First-principles data

Q: What does DFT (r2SCAN) give for MgPtMoO6 (P-1)?
A: The calculated density is 6.93 g/cm3, the E_compound − E_competing phases is 122 meV/atom and the E_coh per atom is 5.09 eV/atom.

Q: What does r2SCAN+rVV10 give for Sb(SeO3)F (P21/m)?
A: The calculated density is 4.56 g/cm3.

Task: estimate the r2SCAN+rVV10 result for MgGa2TiO6 (P-1).
Answer: calculated density 4.73 g/cm3, E_compound − E_competing phases 35 meV/atom and E_coh per atom 5.68 eV/atom

Task: estimate the r2SCAN+rVV10 result for amorphous Ge36As20Se25Te19 (remark: a learned potential made the glass).
Answer: mass density (ρ) 4.89 g/cm3

Experimentally, LiSr4B3N6 (Im-3m) has a density of 3.797 g/cm³ (cubic, X-ray density).
Q: What does DFT (PBEsol) give for LiSr4B3N6 (Im-3m)?
A: The calculated density is 3.91 g/cm3 and the E_compound − E_competing phases is -37 meV/atom.

Task: estimate the DFT (r2SCAN) result for Ca6IrO (P-31m).
Answer: calculated density 2.913 g/cm3, avg. NN distance r_NN 2.528 Å, a-axis length 6.631 Å, c-axis length 6.718 Å and average distance from the Ca site to its 2 nearest neighbors 2.606 Å

Q: What does r2SCAN+rVV10 give for BeSi2Sb2 (P1)?
A: The calculated density is 4.38 g/cm3, the E_compound − E_competing phases is 70 meV/atom and the E_coh per atom is 3.75 eV/atom.

Task: estimate the DFT (r2SCAN) result for Ag5Pb2O6 (P-31m).
Answer: calculated density 8.80 g/cm3, E_compound − E_competing phases -9 meV/atom, E_coh per atom 3.42 eV/atom and electronic DOS g(E_F) 0.10 per eV per atom

Task: estimate the DFT (r2SCAN) result for YGe (I41/amd).
Answer: calculated density 5.87 g/cm3, E_compound − E_competing phases 29 meV/atom, E_coh per atom 4.95 eV/atom and electronic DOS g(E_F) 0.65 per eV per atom

Q: What does DFT (PBEsol) give for Pt3Cu2Al2 (I4/mmm)?
A: The calculated density is 13.45 g/cm3, the E_compound − E_competing phases is 60 meV/atom and the electronic DOS g(E_F) is 0.34 per eV per atom.

Task: estimate the DFT (r2SCAN) result for Zr4PdGa (I422).
Answer: calculated density 7.40 g/cm3, E_compound − E_competing phases 22 meV/atom, E_coh per atom 5.43 eV/atom and electronic DOS g(E_F) 1.01 per eV per atom

Task: estimate the DFT (r2SCAN) result for LiSi2N3 (Cmc21).
Answer: calculated density 3.00 g/cm3 and E_coh per atom 5.54 eV/atom

Q: What does r2SCAN+rVV10 give for K2BeF4 (potassium tetrafluoroberyllate) (Pnma)?
A: The calculated density is 2.77 g/cm3, the E_compound − E_competing phases is -35 meV/atom and the E_coh per atom is 4.69 eV/atom.

Q: What does DFT (r2SCAN) give for Cd5Mg2S6Se (R3m)?
A: The calculated density is 4.166 g/cm3, the avg. NN distance r_NN is 2.511 Å, the a-axis length is 4.144 Å, the c-axis length is 70.93 Å and the average distance from the Mg site to its 4 nearest neighbors is 2.500 Å.

Q: What does r2SCAN+rVV10 give for amorphous Hf0.63Ti0.19Al0.18Ox (remark: a learned potential made the glass)?
A: The mass density (ρ) is 7.64 g/cm3.

Q: What does r2SCAN+rVV10 give for CaAuAs (P63/mmc)?
A: The calculated density is 7.86 g/cm3, the E_compound − E_competing phases is -115 meV/atom, the E_coh per atom is 4.01 eV/atom and the electronic DOS g(E_F) is 0.03 per eV per atom.

Measurements on SF6 (phase not stated) find a density of 2.51 g/cm³ (solid).
Task: estimate the HSE06+D3 result for bcc sulfur hexafluoride (remark: doubtful: the pseudopotential, basis or grid may have caused an error).
Answer: calculated density 2.528 g/cm3

Q: What does DFT (r2SCAN) give for Ba10Ni5O17 (C2/m)?
A: The calculated density is 6.26 g/cm3, the E_compound − E_competing phases is 13 meV/atom, the E_coh per atom is 5.11 eV/atom and the electronic DOS g(E_F) is 0.21 per eV per atom.

Q: What does DFT (r2SCAN) give for Sc2Co3CuAu3 (Cm)?
A: The calculated density is 11.14 g/cm3, the avg. NN distance r_NN is 2.593 Å, the a-axis length is 8.532 Å, the b-axis lattice constant is 4.841 Å, the c-axis length is 7.812 Å and the interaxial angle β in the conventional cell is 121.7 deg.

Task: estimate the DFT (r2SCAN) result for Ti9O2N4 (P-3c1).
Answer: calculated density 5.17 g/cm3, E_compound − E_competing phases 42 meV/atom, E_coh per atom 6.31 eV/atom and electronic DOS g(E_F) 0.42 per eV per atom

Task: estimate the DFT (r2SCAN) result for Zr2AlN (P63/mmc).
Answer: calculated density 5.66 g/cm3, E_compound − E_competing phases 51 meV/atom, E_coh per atom 6.14 eV/atom and electronic DOS g(E_F) 0.37 per eV per atom

Q: What does r2SCAN+rVV10 give for amorphous Ti0.66La0.34Ox (remark: a learned potential made the glass)?
A: The mass density (ρ) is 4.901 g/cm3, the tensile modulus is 103.911 GPa, the ⟨CN_cation⟩ is 6.351, the mean bond length is 2.184 Å and the E_form is -3.525 eV/atom.

Q: What does r2SCAN+rVV10 give for amorphous Ge0.46Se0.31Ga0.12Sb0.11 (remark: a learned potential made the glass)?
A: The mass density (ρ) is 5.10 g/cm3.

Experiment gives NaF (Fm-3m) a density of 2.8021 g/cm³ (villiaumite, X-ray) and a cohesive energy of 3.97 eV per atom (with the zero-point energy taken out).
Task: estimate the DFT (r2SCAN) result for villiaumite (sodium fluoride).
Answer: calculated density 2.88 g/cm3, E_compound − E_competing phases -623 meV/atom and E_coh per atom 3.93 eV/atom

Task: estimate the r2SCAN+rVV10 result for Nb2Fe3Ge (P63/mmc).
Answer: calculated density 8.59 g/cm3, E_compound − E_competing phases 12 meV/atom, E_coh per atom 5.65 eV/atom and electronic DOS g(E_F) 0.84 per eV per atom

Task: estimate the r2SCAN+rVV10 result for Sc3AlTe6 (P-1) (spin polarisation off).
Answer: calculated density 5.02 g/cm3 and E_coh per atom 4.30 eV/atom

Q: What does r2SCAN+rVV10 give for ordered W0.25Mo0.75Se2 (P-6m2)?
A: The calculated density is 7.39 g/cm3, the E_compound − E_competing phases is 0 meV/atom and the E_coh per atom is 4.72 eV/atom.

Q: What does a learned potential give for amorphous Si73Y27 oxide?
A: The mass density (ρ) is 2.981 g/cm3, the total atomic number density is 69.147 atoms/nm³ and the ⟨CN_cation⟩ is 4.610.

Q: What does DFT (r2SCAN) give for Sr3Sc2TeO9 (P-3m1)?
A: The calculated density is 5.24 g/cm3.

Q: What does r2SCAN+rVV10 give for K2TiTeO6 (P-31c)?
A: The calculated density is 4.00 g/cm3, the E_compound − E_competing phases is 5 meV/atom and the E_coh per atom is 4.80 eV/atom.

Task: estimate the DFT (r2SCAN) result for MnGa3As4 (P-43m).
Answer: calculated density 5.10 g/cm3, E_compound − E_competing phases 105 meV/atom, E_coh per atom 3.25 eV/atom and electronic DOS g(E_F) 0.30 per eV per atom

Task: estimate the DFT (r2SCAN) result for CoAl6 (Cmcm).
Answer: calculated density 3.57 g/cm3, E_compound − E_competing phases 59 meV/atom, E_coh per atom 3.92 eV/atom and electronic DOS g(E_F) 0.42 per eV per atom